Within r2SCAN with spin–orbit coupling, electrons in the conduction band of Ca(PF6)F (space group P-1) is found to have a highest power factor over relaxation time (300 K) of 3.4 ×10¹⁰ W/(m K² s), a highest power factor over relaxation time (600 K) of 9.3 ×10¹⁰ W/(m K² s) and a highest power factor over relaxation time (900 K) of 16 ×10¹⁰ W/(m K² s).
K3Ba2CeO6 (space group C2/m) was studied in r²SCAN, where its mean Bader charge (K) equals 0.82 e, its mean Bader charge (Ba) equals 1.51 e, its mean Bader charge (Ce) equals 2.26 e and its mean Bader charge (O) equals -1.29 e.
Zn3Ga2Al3 (space group Cmcm) was studied in r²SCAN, where its mean Bader charge (Zn) equals -0.33 e, its mean Bader charge (Ga) equals -0.54 e and its mean Bader charge (Al) equals 0.69 e.
Ag7PbP3S12 (space group P21/c) was studied in LAK (remark: it relaxed far from the starting structure), where its formation energy equals -0.4 eV/atom.
Y4CoAu (space group P-1) was studied in r²SCAN, where its mean Bader charge (Y) equals 1.25 e, its mean Bader charge (Co) equals -2.35 e and its mean Bader charge (Au) equals -2.64 e.
Within r²SCAN, Ba3YPtRuO9 (space group C2/m) is found to have a distance to the next valence band of its spin of 0.00 eV.
TbDyI6 (space group C2) was studied in HSE (remark: 4f levels left out), where its computed least direct gap equals 3.51 eV, its computed band gap with spin-orbit coupling equals 3.18 eV and its computed least direct gap with spin-orbit coupling equals 3.37 eV.
Within r²SCAN, Sr5CaO6 (space group C2/m) (at T = 600 K) is found to have a frequency below which heat is carried (50%) of 53 cm-1 and a frequency below which heat is carried (90%) of 141 cm-1.
Within r2SCAN+rVV10, C11H8IN3O (space group P-1) is found to have a volume of 11 Å³/atom. Measurements on C11H8IN3O (P-1) find a volume of 11.25 Å³/atom (173 K, diffraction).
Within r²SCAN, Cu3Ni4ZrO12 (space group Im-3) is found to have a Curie temperature of 407 K, a mean field temperature of 611 K, a Curie Weiss temperature of 611 K and a magnon bandwidth of 508 meV.
Within WC, BaAgGa (space group P4/nmm) is found to have a formation energy of -0.4 eV/atom.
Within r²SCAN, PtAuZn4 (space group C2/m) is found to have a permittivity at 633 nm (ε1) of -17 and a permittivity at 633 nm (ε2) of 15.
V4Al5 (space group C2/m) was studied in r²SCAN, where its net magnetic moment equals 0.0 μB/atom.
TiNb2Ir (space group P42/mmc) was studied in r²SCAN, where its computed band gap equals 0.0 eV.
Li2RbPSe4 (space group I-42m) was studied in r²SCAN, where its mean electronic relative permittivity equals 4.401 and its long-wavelength refractive index (mean over directions) equals 2.098.
Within r²SCAN, LiYAuAl (space group F-43m) is found to have a r2SCAN gap without the coupling of 0.32 eV.
In6I5Cl (space group C2/m) was studied in r2SCAN+rVV10, where its volume equals 37 Å³/atom.
ZnAl2TeSe3 (space group P1) was studied in r2SCAN with spin–orbit coupling, where its valence spin splitting equals 0.00 meV, its valence spin splitting coefficient α equals 0.07 eV Å, its conduction spin splitting equals 0.00 meV and its conduction spin splitting coefficient α equals 0.09 eV Å.
Within r2SCAN+U, Mo2O5 (space group C2/c) is found to have a density of 4.27 g/cm³.
Ca4Ag2Sn (space group R-3m) was studied in r²SCAN, where its wavelength (dip in reflectance) equals 720 nm and its reflectance (dip in reflectance) equals 58 %.
Ta3Fe2Au (space group P4/mmm) was studied in GGA-PBEsol, where its lowest optical phonon at the zone centre (negative if imaginary) equals 68.07 cm⁻¹.
Cu2CdSiSe4 (space group I-42m) was studied in r²SCAN, where its electronic permittivity by r2SCAN equals 8.51.
ZnMn2F6 (space group Pnnm) was studied in r2SCAN+U, where its net magnetic moment equals 0.0 μB/atom.
Within HSE, La4Se3 (space group R-3m) is found to have a computed band gap of 0.0 eV.